Simulation summary

La8GeP5 in I-4 was studied in r2SCAN+rVV10, where its bare plasma frequency ωpl equals 1.96 eV, its root-mean-square Fermi velocity equals 2.02 ×10⁵ m/s, its figure of merit ρ0λ equals 27.7 ×10⁻¹⁶ Ω m², its minimum unscreened plasma frequency equals 1.94 eV, its maximum plasma energy ħω_p equals 1.99 eV and its resistivity × MFP along the best axis equals 27.6 ×10⁻¹⁶ Ω m². Ba8P5Br in I-4 (temperature: 600) was studied in r2SCAN+rVV10, where its highest principal lattice thermal conductivity (LTC) at 600 K from an r2SCAN phonon BTE calculation equals 0.71 W/m-K, its isotope-pure κph at T = 600 K, averaged over directions (BTE, r2SCAN) equals 0.69 W/m-K, its 4ph scattering rate Γ_4ph normalised by the total rate for heat-carrying modes at 600 K (BTE with r2SCAN force constants) equals 14.6 %, its phonon mean-free-path at a normalised accumulated thermal conductivity of 0.5 at 600 K (Peierls–Boltzmann equation, r²SCAN) equals 11.9 nm, its κph,a (600 K, r2SCAN BTE) equals 0.69 W/m-K and its κL along b at 600 K (r2SCAN, phonon BTE) equals 0.69 W/m-K. Within r2SCAN+rVV10, SrBi5 in Cmmm is found to have an interband part of Im ε(ω) at a photon energy of 0.5 eV of 116, an interband part of Im ε(ω) at a photon energy of 0.75 eV of 95, an interband part of Im ε(ω) at a photon energy of 1 eV of 61, an interband part of Im ε(ω) at a photon energy of 1.25 eV of 45, an interband part of Im ε(ω) at a photon energy of 1.5 eV of 36 and an interband part of Im ε(ω) at a photon energy of 2 eV of 27. Within PET-OMat-S (machine-learned potential), Ru2Ni in P-3m1 (ε_biax = +2.4% in the (0001) plane) is found to have a total energy per atom referenced to zero strain of 23.84 meV atom⁻¹ and an average in-plane normal stress (+ tensile, − compressive) of 11.52 GPa. SnSi2 in Pmna (ε_[010] = +3%, uniaxial) was studied in DFT-HSE06, where its calculated band gap equals 0.00 eV. La6SnO12 in P-1 was studied in DFT-r2SCAN, where its B/G equals 2.52, its compressional wave velocity equals 5.64 km s⁻¹, its transverse sound velocity equals 2.88 km s⁻¹, its mean acoustic wave velocity equals 3.22 km s⁻¹, its Debye temperature (ΘD) equals 378 K and its theoretical minimum κL equals 0.99 W/m-K. Within DFT-HSE06, GdTeBr in Pnma is found to have a calculated band gap of 2.77 eV. Within DFT-r2SCAN, AgCu2HS2O10 in C2/m is found to have a ΔE_hull of 72 meV atom⁻¹, a cohesive energy of the solid of 3.94 eV/atom and a ρ_calc of 4.30 g/cm^3. Ba2AcAlO5 in I4/mcm was studied in PBEsol ΔSCF, scaled to measurement (remark: in a strongly distorted host), where its est. first 4f-to-5d transition energy of Ce(III) in absorption equals 3.72 eV. Within r2SCAN+rVV10, Rb2CaHfTe4 in P2/m is found to have a ΔE_hull of 19 meV atom⁻¹, a cohesive energy of the solid of 3.92 eV/atom, a ρ_calc of 5.27 g/cm^3 and an energy of formation including the spin-orbit interaction of -1.342 eV/atom. As2TeSe2 in R-3m was studied in HSE06+D3, where its calculated band gap equals 0.39 eV. Measurements on As2TeSe2 (amorphous) find an optical gap of 1.01 eV (optical absorption edge). FeCo2Os in Cmcm was studied in DFT-PBEsol, where its bulk modulus K equals 293 GPa. Within DFT-r2SCAN, Sr2IrCuAl4 in Amm2 is found to have a bulk modulus K of 59 GPa. ordered LaGa0.5Al1.5 in Fmmm was studied in DFT-r2SCAN, where its principal EFG component Vzz at the Ga site equals 1.56 ×10²¹ V/m², its gallium electric field gradient (EFG) asymmetry parameter equals 0.12, its Ga quadrupolar coupling constant CQ (absolute value) equals 6.45 MHz and its highest Ga NQR frequency equals 3.23 MHz. CoGe2 in I4/mmm was studied in DFT-r2SCAN, where its cell volume per atom equals 13.9 A^3/atom. Sr6Cu(CN2)2N3 in P2_1/c was studied in DFT-r2SCAN, where its bulk modulus K equals 63 GPa. P2Se3 in P2_1/c was studied in r2SCAN and r2SCAN+rVV10, where its ε(0) equals 8.8. Within DFT-r2SCAN, La3CS2 in Fddd is found to have a shortest La–C distance of 2.71 Å and a shortest La–S distance of 2.91 Å. Within r2SCAN+rVV10, B1 RbCl is found to have a mean force-constant self-term for Rb of 34 N/m and a mean force-constant self-term for Cl of 31 N/m. Within DFT-r2SCAN, PdAu3 in I4/mmm is found to have a lowest ω_opt(Γ) (< 0 if imaginary) of 86.21 cm⁻¹, a phonon contribution to the basal-plane electrical resistivity at 300 K of 2.609 micro-ohm cm, a phonon-limited resistivity along the c axis at 300 K of 2.348 micro-ohm cm, a λ of 0.128 and an electronic mean free path at T = 300 K of 44.33 nm. Within DFT-r2SCAN, ZrCo2Ga5 in I4/mmm is found to have an unscreened Drude ħω_p of 3.67 eV, a smallest eigenvalue of the unscreened plasma frequency tensor of 3.06 eV, a first (lowest) plasmon energy of 16.00 eV, a solar absorptance of an opaque sample of 47 %, a visible transmittance T_vis at a film thickness of 10 nm of 21 % and a bandwidth of hyperbolic dispersion of 0.00 eV. Within DFT (LDA), InGa3PBi3 in Pmm2 is found to have a density of states N(E) averaged over approximately EF ± 0.2 eV of 0.146 states/eV per atom. HgCd2S3 in Cmc2_1 was studied in r2SCAN+rVV10 (remark: without LO-TO splitting), where its ω_max(Γ) equals 298 cm⁻¹. Within DFT-r2SCAN, Zr8C3ON4 in R-3m is found to have a single-crystal elastic constant C11 of 452 GPa, a single-crystal elastic constant C12 of 128 GPa, a single-crystal elastic constant C13 of 147 GPa, a single-crystal elastic constant C33 of 440 GPa, a single-crystal elastic constant C44 of 179 GPa and a single-crystal elastic constant C14 of -22.3 GPa.